First-principles data

rock-salt ZrC (space group Fm-3m)
functional: r²SCAN, quasi-harmonic to first order
mean linear thermal expansion at 300 K by r2SCAN: 5.8 10⁻⁶/K
mean linear thermal expansion from 300 to 1000 K by r2SCAN: 6.9 10⁻⁶/K
mean Grüneisen parameter at 300 K by r2SCAN: 1.65
thermal pressure coefficient at 300 K by r2SCAN: 3.96 MPa/K
observed: linear thermal expansion coefficient = 6.7 10⁻⁶/K (B1 (NaCl), MC_x)

Zr2ON2 (space group C2/m), Sc on Zr's site
functional: the study of a defect (r²SCAN, against HSE06's band edges, with one trapped carrier's self-interaction removed)
defect's classical barrier to capture: 2.01 eV
peak energy of the acceptor's emission: 2.09 eV
defect's formation energy in mid-gap, under the growth that favours it: 1.20 eV

Be2 Cu1 Ir1 (space group P4/mmm)
functional: r²SCAN
energy above competing phases: 6 meV/atom
states at Fermi level: 0.24 per eV per atom

Ca1 Li2 O4 Pb1 (space group I-42m)
functional: PET-OMAD-S (machine-learned potential)
elastic constant C11: 193.6 GPa
elastic constant C12: 49.69 GPa
elastic constant C13: 40.79 GPa
elastic constant C33: 75.89 GPa
elastic constant C44: 27.37 GPa

Au4 Cs1 Sb2 (space group Cmmm)
functional: r²SCAN+rVV10
volume: 26.8 Å³ per atom

Ac1 Na1 Sb2 Te1 (space group P4/nmm)
functional: r²SCAN+rVV10
share of sunlight that a flat surface absorbs: 44 %
plasmonic quality −ε1/ε2 at 1064 nm: 2.47
reflectance at 1064 nm: 68 %
transmittance of daylight through a film 10 nm thick: 70 %
contrast of the reflectance between polarisations at 1064 nm: 67 points

Ca1 P4 Zr3 (space group R-3m)
functional: anisotropic Eliashberg theory in PBEsol
superconducting temperature by anisotropic Eliashberg theory: 0.6 K

Cl3 V1 (space group R-3)
functional: r²SCAN+rVV10
density: 2.84 g/cm³
energy above competing phases: -56 meV/atom
cohesive energy: 3.91 eV/atom
observed: density = 2.82 g/cm³ (293 K, pyknometry), cohesive energy = 3.76 eV per atom (heats of formation)

hexagonal WC, +3% (0001) biaxial strain
functional: SevenNet-0 (machine-learned potential)
lowest optical phonon at the zone centre (negative if imaginary): 381.1 cm⁻¹

Ga1 In1 O3 (space group I4/mcm), at p = 3 GPa
functional: PBEsol
volume: 10.6 Å³ per atom
observed: Ga1 In1 O3 (P63/mmc) at ambient pressure: volume = 11.42 Å³/atom (diffraction)

Mo1 O6 Rb1 Ta1 (space group P1)
functional: r²SCAN
density: 5.42 g/cm³
energy above competing phases: -5 meV/atom
cohesive energy: 6.07 eV/atom

Ba2NdSbO6 (space group R-3)
functional: r²SCAN
remark: without LO-TO splitting
highest zone-center phonon: 741 cm⁻¹

HfAu2Zn (space group Fm-3m), (211) surface
functional: r²SCAN+rVV10
work function: 4.33 eV

Bi4 Mg1 Nb2 O12 (space group I4/mmm)
functional: r²SCAN
density: 8.34 g/cm³
cohesive energy: 5.03 eV/atom

magnesite (MgCO3) (space group R-3c)
functional: r²SCAN+rVV10
bulk modulus: 122 GPa
observed: bulk modulus = 103 GPa (magnesite)

wurtzite SiGe (space group P6_3mc)
functional: LDA
computed widest gap near the Fermi level: 0.353 eV
computed gap between filled and empty levels: 0.353 eV
observed: Si0.5Ge0.5 (alloy, amorphous): optical gap = 1.45 eV (film, hydrogenated a-Si,Ge:H, about 50 at.% Ge, glow discharge, Tauc plot)

UBi (space group Pm-3m)
functional: r²SCAN+rVV10
volume: 28.0 Å³ per atom
observed: UBi (Fm-3m): volume = 32.22 Å³/atom (diffraction)

C1 Ta1 (space group P-62m), lattice parameters set to TaN values
functional: r²SCAN
mean distance to the nearest neighbour: 2.124 Å
mean distance from the C site to its 5 nearest neighbours: 2.140 Å

Br1 Cl2 Rb1 Sc1 (space group Cmcm)
functional: r²SCAN+rVV10, for the best-conducting or the mean polarisation
photon energy at which transitions between bands give an ε2 of 1 for the best-conducting or the mean polarisation: 0.39 eV
energy of the lowest plasmon for the best-conducting or the mean polarisation: 1.95 eV

face-centered cubic Ru
functional: PET-OMat-S (machine-learned potential)
energy relative to the hcp structure: 116.2 meV/atom

Co2 Cr3 O8 (space group R-3m)
functional: r²SCAN
largest atomic moment: 2.62 μB
magnetisation: 0.00 T
lead of parallel spins over the best other order: -177 meV per magnetic atom

hexagonal Na3Sb
functional: LDA
hole mass (harmonic mean over directions): 0.204 m_e

B3 BeTe
functional: PBE
computed band gap: 2.02 eV
observed: band gap = 2.8 eV

SnS grown at 700 °C (anion share 1) with Na at a doping level of 10^19.5 cm⁻³
functional: VASP (PBEsol with hybrid band edges)
log10 of the holes per cm³: 19.93
acceptor level: 0.00140 eV
log10 of the compensating charge per cm³: 14.89
supersaturation: -0.393 eV

Al1 Cu1 Se1 Te1 (space group Pmm2)
functional: HSE06
computed band gap: 1.33 eV

CrMn3Te4 (space group P-3m1), (10-10) surface, 10.7 Å film
functional: PBEsol
remark: not the ground state; doubtful
surface energy: 0.60 J/m²

CsCl-type PdCu, +2% strain along the [110] axis, no transverse cell relaxation
functional: LDA
remark: doubtful
density of states within about 0.2 eV of the Fermi level: 0.704 states/eV per atom

Pt2 Se6 Zr1 (space group P-31m)
functional: r²SCAN+rVV10
density: 7.31 g/cm³
energy above competing phases: 97 meV/atom
cohesive energy: 4.55 eV/atom

O3 Rb1 Ta1 (space group Pm-3m)
functional: HSE06
computed band gap: 3.46 eV

F3 Rb1 V1 (space group Pm-3m)
functional: r²SCAN+U+rVV10
volume: 14.5 Å³ per atom
observed: volume = 14.63 Å³/atom (diffraction)

Ge1 I4 Mg1 (space group P2_1/m)
functional: r²SCAN+rVV10
formation energy: -0.76 eV per atom

C1 Mg6 Si1 Ti2 (space group P3m1)
functional: r²SCAN
share of sunlight that a flat surface absorbs: 24 %
plasmonic quality −ε1/ε2 at 532 nm: 1.44
reflectance at 532 nm: 78 %
transmittance of daylight through a film 10 nm thick: 19 %
contrast of the reflectance between polarisations at 532 nm: 3 points